First-principles data

1. MoPt<sub>6</sub>V (space group C2/m): DFT-r2SCAN states at Fermi level with spin-orbit coupling 0.63 per eV per atom
2. PaS<sub>4</sub>Y (space group C2/m), evaluated at temperature T = 300 K: r2SCAN+rVV10 lattice thermal conductivity (a) 3.8 W/(m K), lattice thermal conductivity (b) 13 W/(m K), lattice thermal conductivity (c) 9.6 W/(m K)
3. PrCOB (space group Cm): DFT-r2SCAN (remark: signs depend on the cell's orientation) second-harmonic coefficient (d12) 1.83 pm/V, second-harmonic coefficient (d13) -1.32 pm/V, second-harmonic coefficient (d32) 1.30 pm/V, second-harmonic coefficient (d33) -0.94 pm/V, second-harmonic coefficient (d31) -0.32 pm/V, second-harmonic coefficient (d11) -0.22 pm/V
4. Mn<sub>3</sub>NZr<sub>3</sub> (space group Fd-3m): DFT-r2SCAN largest atomic moment 3.48 μB, magnetisation 0.01 T, size of the spin polarisation at Fermi level 9 %
5. Ba2AgSb (space group Fm-3m), As on Sb's site, in the growth that favours it most: r2SCAN+rVV10 with HSE06 band edges formation energy with Fermi level at valence band top (charge 0) 0.25 eV
6. ScCuGa5 (space group P4/mmm): DFT-r2SCAN density 6.51 g/cm³, energy above competing phases 30 meV/atom, cohesive energy 3.46 eV/atom, states at Fermi level 0.35 per eV per atom
7. MnP-type nickel monosilicide, +2% (100) biaxial strain: GFN1-xTB (tight binding) (remark: doubtful: it relaxed to a cell whose proportions differ from the given one's by over 8%) volume 14 Å³ per atom [measured: unstrained NiSi (Pnma): volume = 12.10 Å³/atom (diffraction)]
8. BeS<sub>2</sub>Zn (space group Pmn2<sub>1</sub>): PBEsol+D3 volume 16 Å³ per atom
9. Ba<sub>2</sub>HfO<sub>4</sub> (space group I4/mmm), conduction electrons: HSE06 + spin-orbit coupling Seebeck coefficient at 900 K (doping 1e+18 per cm³) -612 μV/K, Seebeck coefficient at 900 K (doping 1e+19 per cm³) -416 μV/K, Seebeck coefficient at 900 K (doping 1e+20 per cm³) -239 μV/K, Seebeck coefficient at 900 K (doping 1e+21 per cm³) -121 μV/K
10. VSn2Se6 (space group C2/m), +3% uniaxial strain along [010], other dimensions held: vdW-DF-C09 calculated band gap 0.0 eV
11. Br<sub>6</sub>Cs<sub>2</sub>GdLi (space group Fm-3m): r2SCAN+rVV10 energy above hull 0.0 meV/atom, cohesive energy 3.72 eV/atom, density 4.53 g/cm³
12. argentous fluoride, isolated sheet, ε<sub>biax</sub> = +2% in plane: DFT-r2SCAN mean distance to the nearest neighbour 2.415 Å, height between the outermost atoms 2.735 Å, shortest distance from Ag to its first shell of neighbours 2.415 Å, longest distance from Ag to its first shell of neighbours 2.415 Å
13. Ag<sub>4</sub>Au<sub>3</sub>In<sub>2</sub> (space group P-1): DFT-r2SCAN permittivity at 633 nm (ε1) -18, permittivity at 633 nm (ε2) 14
14. SrFeRhGe2 (space group I-4m2): DFT-r2SCAN (remark: metallic, and in good metals electrons carry most of the heat) bulk over shear modulus 1.58, longitudinal sound speed 4.55 km/s, transverse sound speed 2.67 km/s, mean sound speed 2.96 km/s, Debye temperature 331 K, minimum lattice thermal conductivity 0.78 W/(m K)
15. Mg2Cd2SSe3 (space group P3m1): PET-MAD-S 1.6+D3(BJ) (machine-learned potential) lowest optical phonon at the zone centre (negative if imaginary) 35.06 cm⁻¹
16. Hg<sub>4</sub>MgS<sub>4</sub>Se (space group I-4): DFT-r2SCAN density 6.62 g/cm³, energy above competing phases 35 meV/atom, cohesive energy 2.29 eV/atom